DFT results

Al2Pt2VTa (P-4m2) was studied in PBEsol+DMFT, where its largest persistent d-electron local moment in the paramagnet equals 0.089 μ_B and its largest instantaneous d-shell moment m_inst equals 1.935 μ_B.

PON (Cc) was studied in DFT (r2SCAN), where its enthalpy of formation equals -1.3 eV per atom. In experiments on PON (alloy, I-42d), the formation enthalpy is -371.7 kJ/mol, or -1.284 eV/atom (298 K, high-temperature solution calorimetry in sodium molybdate melt).

Within r²SCAN+rVV10, anti-ThCr2Si2-type Gd2BiO2(101) on top of cubic Y2O3(110) is found to have a shortest film–substrate distance of 2.15 Å and an interface dipole of 0.292 eV.

Within AM05, a (110) slab of AuY2Mg (P4/mmm) (thickness t = 12.9 Å) (remark: doubtful: it includes the strain energy of another functional's geometry) is found to have a γ_surf of 1.2 J/m2.

The fluorine–magnesium complex (F_i–Mg_Si) in alpha-quartz SiO2 was studied in hybrid DFT (HSE06) (remark: Mg_Si–F_i(0) can rearrange into a lower defect; Mg_Si–F_i can rearrange into a lower defect), where its M_tot (q = 0) equals 1 μ_B.

Within DFT (r2SCAN), RbC2O2 (C2/m) is found to have an average volume per atom of 16 Å3/atom.

GdSi3N5 (P212121) was studied in DFT (r2SCAN), where its number of electrons in occupied 5d states per Gd atom equals 1.3, its occupied Gd 5d band center relative to the valence band maximum equals -2.20 eV, its number of electrons in occupied 4f states per Gd atom equals 7.1, its occupied Gd 4f band center relative to the valence band maximum equals -3.75 eV, its number of electrons in occupied 3p states per Si atom equals 1.1 and its occupied Si 3p band center relative to the valence band maximum equals -4.78 eV.

Within G0W0 and the Wannier-Mott model, for the lowest exciton, which may be dark or indirect, InCdCsTe3 (C2/c) (using the r2SCAN-rVV10 relaxed structure) (remark: with the binding by the Wannier–Mott model) is found to have a calculated optical band gap energy of 2.53 eV. When it is measured, the band gap is 1.78 eV (direct).

Mn3Pr2Sb4S12 (P-1) was studied in DFT (r2SCAN), where its enthalpy of formation equals -1.0 eV per atom.

Within DFT (r2SCAN), Ta8Cs3Te4Se6S6 (P-6m2) is found to have an enthalpy of formation of -1.1 eV per atom.

non-crystalline Ti22.4Nb6.5Si2La1.6O67.5 was studied in r²SCAN+rVV10 (remark: a learned potential made the glass), where its density equals 4.087 g/cc, its modulus of elasticity in tension equals 102.835 GPa, its average cation coordination number equals 5.565, its bond length averaged over all bonds equals 1.971 Å and its formation energy per atom equals -3.201 eV per atom.

Within DFT (r2SCAN), Cs2H2SSe (Pm) is found to have a lowest zone-center optical phonon frequency (negative if imaginary) of 21.16 cm^-1, a relative permittivity εr (electronic contribution, averaged over directions) of 2.764 and a static refractive index n(0) averaged over directions of 1.663.

Within rVV10, 3R-MoTe2 is found to have an average volume per atom of 27 Å3/atom. As measured, MoTe2 (P63/mmc) has a volume of 24.96 Å³/atom (diffraction).

Within DSH+SOC, thortveitite-type Sc2Ge2O7 is found to have a calculated Eg (direct) of 8.012 eV.

CrSrF4 (I4/mcm) (at 300 kelvin) was studied in r²SCAN+U, where its κL,a equals 3.7 W/m-K, its phonon thermal conductivity along b equals 3.7 W/m-K and its κL along c equals 4.3 W/m-K.

Fe2Mo2O7(SeO3)2·H2O (C2/c) was studied in r²SCAN+U, where its net magnetic moment μ equals 0.0 μB per atom.